Compound & Symmetry & Case & Method & Remark & Maximum zone-center phonon frequency (no LO-TO splitting) [cm-1] & measured \\
\hline
TiNbCN & P4/mmm & - & DFT (PBEsol) & without LO-TO splitting & 608 & - \\
trigonal Al₆P₂AsSb₃ & P3m1 & - & DFT (PBEsol) & without LO-TO splitting & 429 & - \\
triclinic lanthanum(III) hypophosphite (La(H₂PO₂)₃) & P1̄ & - & r2SCAN meta-GGA & without LO-TO splitting & 2482 & - \\
monoclinic Ba₂Cu₃VS₆ & C2/c & - & r2SCAN meta-GGA & without LO-TO splitting & 489 & - \\
Y2B & R-3m & on the lattice of Y2C & PET-OMat-S (machine-learned potential) & without LO-TO splitting & 451 & - \\
tetragonal MgBePb₂As₄ & I4̄ & - & DFT (PBEsol) & without LO-TO splitting & 506 & - \\
CsVOBrCl3 & P1 & - & HSE06 hybrid DFT & without LO-TO splitting & 1118 & - \\
tetragonal AgCd₂AlSe₄ & I4̄2m & - & DFT (PBEsol) & without LO-TO splitting & 341 & - \\
trigonal Ta₂RuV₂N₅ & P3m1 & - & PET-OMAD-S (machine-learned potential) & without LO-TO splitting & 637 & - \\
orthorhombic Cd₂SnS₃ & Immm & - & SevenNet-l3i5 (machine-learned potential) & without LO-TO splitting & 217 & - \\
layered perovskite distrontium titanate & - & +1% equibiaxial strain in (001) & DFT (PBEsol) & without LO-TO splitting & 566 & unstrained Sr2TiO4 (I4/mmm): highest zone-centre phonon = 578 cm⁻¹ (powder, Raman) \\
tetragonal TiPtAg & I4mm & - & HSE12s & without LO-TO splitting & 248 & - \\
monoclinic Cs₂PbI₄ & C2/m & - & HSE06 hybrid DFT & without LO-TO splitting & 91 & - \\
trigonal SnGe₅ & P3m1 & external pressure of 6 GPa & GFN1-xTB (tight binding) & without LO-TO splitting & 283 & - \\
rhombohedral ZnNi₄O₈ & R3̄m & - & r²SCAN+U & without LO-TO splitting & 659 & - \\
cubic Lu₃GaN & Pm3̄m & - & DFT (PBEsol) & without LO-TO splitting & 482 & - \\
Ni2AgGa & I4/mmm & - & DFT (PBEsol) & without LO-TO splitting & 254 & - \\
triclinic BeNa₂SiTeSe₃ & P1 & - & PET-MAD-S 1.6 (machine-learned potential) & without LO-TO splitting & 498 & - \\
monoclinic Na₅InO₄ & P2/m & - & SevenNet-l3i5 (machine-learned potential) & without LO-TO splitting & 460 & - \\
orthorhombic C2A (Ca₂Al₂O₅) & Fmmm & - & r2SCAN meta-GGA & without LO-TO splitting & 826 & - \\
tetragonal TaCo₂B₂ & I4/mmm & -2.25% equibiaxial strain in (110) & DFT (PBEsol) & without LO-TO splitting & 745 & - \\
tetragonal ordered Ga₀.₂Al₀.₈N & I4/m & - & DFT (PBEsol) & without LO-TO splitting & 686 & - \\
tetragonal YSc₂InN₄ & P4mm & - & PET-OMAD-S+D3(BJ) (machine-learned potential) & without LO-TO splitting & 622 & - \\
hexagonal Ca₂Cu₂SiGe & P6̄m2 & in the unit cell of Ca₂Zn₂SiGe & DFT (PBEsol) & without LO-TO splitting & 258 & - \\